formula  symmetry  system  experimental value  method  lattice thermal conductivity along c at 300 K by the Boltzmann equation in r2SCAN [W/(m K)]
GaIrSi  Aea2, No. 41  temperature: 300  -  r²SCAN  7.76
BeGeN2  I-42d  temperature: 300  -  r²SCAN  88.18
Zn2BeO3  Cmc21  temperature: 300  -  r²SCAN+rVV10  22.48
chalcopyrite CdSnP2  I-42d  temperature: 300  thermal conductivity 14 W/(m K) (chalcopyrite, 300 K)  r²SCAN+rVV10  16.64
ThMo6Se2S6  P-1  temperature: 300  -  r²SCAN  3.56
AlGa₂N₃  Cmc2₁, No. 36  temperature: 300, grain: 20  -  r²SCAN  124.67
xenotime O₄PY  I4₁/amd, No. 141  temperature: 300, grain: 20  thermal conductivity 12.02 W/(m K) (polycrystal, 98% dense, 293 K, from thermal diffusivity and specific heat)  r²SCAN  22.51
Ca2TeSe  R-3m  temperature: 300, grain: 20  -  r²SCAN+rVV10  7.18
Ga₃O₁₂Rh₅  R3, No. 146  temperature: 300  -  r²SCAN  18.11
AlPSZn  Pmn2₁, No. 31  temperature: 300  -  r²SCAN  17.78